DFT results

Ca2CuO3 (dicalcium cuprate) (#71), on the lattice of Sr2CuO3 | MS-B86bl | calculated bandgap 0.0 eV; vs observed: unstrained Ca2CuO3 (Immm): band gap = 1.7 eV (electron spectroscopy)
green phase Lu211 | r2SCAN+U | calculated bandgap 2.0 eV
BaSr3S4 (#65) | WC | calculated bandgap 2.2 eV
MgRuCuZn (#47) | LDA | calculated bandgap 0.0 eV
BaIn3Bi2 (C2/m), (001) surface, 7.9 Å film | HSE06 | calculated bandgap 0.0 eV
AgGaGeSeS3 (#1) | r2SCANh | calculated bandgap 2.7 eV
CaGd2Cu2Al7 (#166) | r2SCAN | calculated bandgap 0.0 eV
MnAuCoGe (#216), on the lattice of MnRhCoGe | r2SCAN+SOC | calculated bandgap 0.0 eV
Ca3ZnO4 (Cmmm) | r2SCAN | calculated bandgap 3.7 eV
GeAs4Se8 (#216) | HSE06 | calculated bandgap 0.9 eV
TaRuRhAl (#216) | r2SCAN | calculated bandgap 0.0 eV
PtGeSe3 (#12) | HSE06 | calculated bandgap 1.4 eV
K2TlCuCl5 (#123) | HSE06 | calculated bandgap 0.0 eV
C24H16FeN10Se2 (#2) | HSE06 | calculated bandgap 2.5 eV
B2AsSb (#160), +1.5% uniaxial strain along [1-100] | HSE12s | calculated bandgap 1.1 eV
LiYAlPN4 (I-4) | HSE06 | calculated bandgap 4.7 eV
FeSbSe (#14) | GW (G0W0 from r2SCAN) | calculated bandgap 0.8 eV
Mg2Zn3SSe4 (R3m), -0.8% biaxial strain in the (10-10) plane | LDA | calculated bandgap 1.3 eV
Li2CaCeBr8 (#2) | HSE06 | calculated bandgap 2.2 eV
Nd2W3O12 (neodymium tungstate) (#15) | HSE06 (remark: 4f levels left out) | calculated bandgap 5.3 eV
Ir8SiGe3 (#6) | HSEsol+SOC | calculated bandgap 0.0 eV
CsSmS2 (#194) | HSE06 (remark: 4f levels left out) | calculated bandgap 3.1 eV
Bi2Te1.133Se1.867 (#166), random-alloy phase | HSE06 | calculated bandgap 0.8 eV
SnSi2 (#156), +3.6% biaxial strain in the (0001) plane | MS2 | calculated bandgap 0.4 eV
In2S3 (indium(III) sulfide) (#8) | r2SCAN+rVV10 | calculated bandgap 1.4 eV; vs observed: In2S3 (I41/amd): band gap = 2.12 eV (powder, optical characterisation)
InSnS2Br (#11) | HSE06 | calculated bandgap 2.0 eV
SbOBr (antimony oxybromide) (#12) | HSE06 | calculated bandgap 3.0 eV
C10H7F2N3O (P-1), at 1 GPa | HSE03 | calculated bandgap 4.0 eV
CsAgPb2F8 (#10) | r2SCAN | calculated bandgap 0.0 eV
Cs3SrCu2Br9 (#164) | HSE06 | calculated bandgap 0.6 eV
AgCrF4 (#53) | HSE06 | calculated bandgap 4.4 eV
C12H14Cl2N2O2 (#15) | HSE06 | calculated bandgap 5.0 eV